First-principles data

Rb2NbBr6 (I4/mmm) by HSE06 → highest Nb on-site moment magnitude within atom-centered spheres 0.69 Bohr magnetons
Mn4La2Ra2O11 (Cmmm) by HSE06 → highest Mn on-site moment magnitude within atom-centered spheres 3.30 Bohr magnetons
IrBi3O7 (P-1) by HSE06 → highest Ir on-site moment magnitude within atom-centered spheres 0.77 Bohr magnetons, highest O on-site moment magnitude within atom-centered spheres 0.19 Bohr magnetons
MnOF (C2/m) by HSE06 → highest Mn on-site moment magnitude within atom-centered spheres 3.35 Bohr magnetons
VRbBr3 (P-3c1) by HSE06 → highest V on-site moment magnitude within atom-centered spheres 2.54 Bohr magnetons; vs experimental value: VRbBr3 (P63cm): ordered moment = 1.53 μB (for V, at a low temperature, by neutron scattering)
K2NaAs2 (C2/c) by HSE06 → highest As on-site moment magnitude within atom-centered spheres 0.17 Bohr magnetons
double perovskite PtCoLa2O6 by HSE06 → highest Co on-site moment magnitude within atom-centered spheres 2.58 Bohr magnetons; vs experimental value: ordered moment = 2.8 μB (monoclinic double perovskite, for Co, 12 K, neutron powder diffraction)
tetragonal spinel Cr2CuO4 by HSE06 → highest Cr on-site moment magnitude within atom-centered spheres 2.46 Bohr magnetons, highest Cu on-site moment magnitude within atom-centered spheres 0.74 Bohr magnetons; vs experimental value: ordered moment = 2.61 μB (for Cr, the total of its ferrimagnetic and antiferromagnetic components, at 2 K, by neutron diffraction, on a powder), ordered moment = 0.85 μB (for Cu, at 2 K, by neutron diffraction, on a powder)
Ru2TlLiO8 (R-3) by HSE06 → highest Ru on-site moment magnitude within atom-centered spheres 0.38 Bohr magnetons, highest O on-site moment magnitude within atom-centered spheres 0.13 Bohr magnetons
Ti2Te2S (P2_1/m) by HSE06 → highest Ti on-site moment magnitude within atom-centered spheres 0.68 Bohr magnetons
Mg(VO)4(PO4)4 (P1) by HSE06 → highest V on-site moment magnitude within atom-centered spheres 0.73 Bohr magnetons, highest O on-site moment magnitude within atom-centered spheres 0.10 Bohr magnetons
MnAgF6 (I4/mmm) by HSE06 → highest Mn on-site moment magnitude within atom-centered spheres 2.57 Bohr magnetons, highest Ag on-site moment magnitude within atom-centered spheres 0.68 Bohr magnetons
W2O13P3 (P2_1/c) by HSE06 → highest W on-site moment magnitude within atom-centered spheres 0.32 Bohr magnetons
MgCoSn2V3P6O24 (P1) by HSE06 → highest Co on-site moment magnitude within atom-centered spheres 2.58 Bohr magnetons, highest V on-site moment magnitude within atom-centered spheres 1.52 Bohr magnetons
LiCoBO3 (P-1) by HSE06 → highest Co on-site moment magnitude within atom-centered spheres 2.54 Bohr magnetons
C10H8Cl2CuN2 (C2/c) by HSE06 → highest Cu on-site moment magnitude within atom-centered spheres 0.69 Bohr magnetons
MnLa2O5 (P2_1/c) by HSE06 → highest Mn on-site moment magnitude within atom-centered spheres 2.56 Bohr magnetons
Pb3AgBr6Cl2 (C2/m) by HSE06 → highest Ag on-site moment magnitude within atom-centered spheres 0.30 Bohr magnetons, highest Br on-site moment magnitude within atom-centered spheres 0.15 Bohr magnetons
MnF4 (P2_1/c) by HSE06 → highest Mn on-site moment magnitude within atom-centered spheres 2.40 Bohr magnetons
PtNiBiO6 (P4_2nm) by HSE06 → highest Ni on-site moment magnitude within atom-centered spheres 1.72 Bohr magnetons, highest Pt on-site moment magnitude within atom-centered spheres 0.33 Bohr magnetons, highest O on-site moment magnitude within atom-centered spheres 0.21 Bohr magnetons
FeMn2I6 (C2/m) by HSE06 → highest Mn on-site moment magnitude within atom-centered spheres 4.61 Bohr magnetons, highest Fe on-site moment magnitude within atom-centered spheres 3.66 Bohr magnetons
CeNa3Br6 (C2) by HSE06 → highest Ce on-site moment magnitude within atom-centered spheres 0.99 Bohr magnetons
double perovskite IrFeSr2O6 (C2/m) by HSE06 → highest Fe on-site moment magnitude within atom-centered spheres 4.00 Bohr magnetons, highest Ir on-site moment magnitude within atom-centered spheres 0.98 Bohr magnetons, highest O on-site moment magnitude within atom-centered spheres 0.22 Bohr magnetons
RhNiO4 (Cmmm) by HSE06 → highest Ni on-site moment magnitude within atom-centered spheres 0.86 Bohr magnetons, highest Rh on-site moment magnitude within atom-centered spheres 0.72 Bohr magnetons, highest O on-site moment magnitude within atom-centered spheres 0.26 Bohr magnetons